Calculated properties

HSE06 gives Rb2BrCl (R-3m, no. 166) a calculated electronic band gap of 5.7 eV.

r²SCAN predicts that scheelite-type lutetium orthovanadate (at 600 K) has a κ_L,a of 3.6 W/m·K, a lattice contribution to the b-axis thermal conductivity of 3.6 W/m·K and a LTC along the c-axis of 3.0 W/m·K.

r²SCAN predicts that the (001) surface of Sc5BSe4 (I4/m) (ending in Sc5BSe4 over Sc5BSe4) has a specific surface energy of 0.6 J/m².

Measurements on AuCrS2 (R3m) find a volume of 18.78 Å³/atom (diffraction). HSE06 gives AuCrS2 (P2/c) (remark: not the ground state) a V/N of 19 Å³ per atom.

HSE06 gives C9H7NO4Zn (C2/c, no. 15) a calculated min. direct gap of 4.76 eV and a calculated energy gap including spin-orbit interaction of 4.69 eV.

r²SCAN+rVV10 with HSE06 band edges gives R-3m Bi2Te3(0001) on I41/a SrWO4(001) an E_v(Bi2Te3) - E_v(SrWO4) of 2.61 eV and an E_c(Bi2Te3) - E_c(SrWO4) of -3.08 eV.

r²SCAN with spin–orbit coupling predicts that rubidium copper gold oxide (Rb2CuAuO4) (Amm2, no. 38) has a spin-orbit-induced spin splitting in the valence band of 1 meV and a spin-orbit-induced spin splitting in the conduction band of 0.00 meV.

r²SCAN+rVV10 gives P42/m PdS(110) on Fm-3m Mg2Sn(110) an ideal work of separation (W_sep) of 2.11 J/m², a shortest distance across the interface of 2.37 Å and an interface dipole of 1.84 eV.

r²SCAN shifted to the HSE06 gap predicts that Cs3AcSb2O8 (P-3m1) has a n_o(589 nm) of 1.76 and a refractive index n_c at 589 nm of 1.80.

r²SCAN gives intermetallic TiTa2Mn (F-43m, no. 216) a mass density of 11.67 g/cm^3, an energy relative to the most stable decomposition products of 131 meV/atom, an energy of cohesion of 5.90 eV atom⁻¹ and an electronic density of states at the Fermi level N(E_F) of 0.89 per eV per atom.

r²SCAN gives barium calcium hafnium oxide (Ba4CaHf3O12) (Im-3m, no. 229) a density of states at the Fermi level with spin-orbit coupling of 0.54 per eV per atom.

r²SCAN+rVV10 gives ZrAl3(001) on TiN(100) an ideal work of separation (W_sep) of 1.71 J/m², a shortest distance across the interface of 2.18 Å and a contact potential V_c of 1.44 eV.

r²SCAN gives KGeIO6 (P312) a modulus of rigidity of 33.4 GPa, a tensile modulus of 85.4 GPa, a Poisson ratio (ν) of 0.28, a mass density of 4.19 g/cm^3, a bulk modulus B of 47.5 GPa and a universal anisotropy index A^U of 3.4.

r²SCAN gives strontium yttrium silicide (SrY2Si6) (P6/mmm, no. 191) a DOS at E_F of 0.51 per eV per atom.

r²SCAN+rVV10 gives scandium aluminum selenide (ScAlSe3) (Pnma, no. 62) an electron DOS mass m_de of 3.1 mₑ, a conduction-band effective DOS at 300 K of 1.4e+20 cm^-3, an energy separation between the two lowest conduction bands of 0.00 eV, a hole effective mass m_p* of 0.78 mₑ, a DOS effective mass m*_DOS (holes) of 2.4 mₑ and a valence band effective density of states N_v at 300 K of 9.5e+19 cm^-3.

r²SCAN gives potassium sodium oxide (K5NaO3) (C2/m, no. 12) an energy above the hull (EAH) of 88 meV/atom, an energy of cohesion of 2.65 eV atom⁻¹ and a mass density of 2.09 g/cm^3.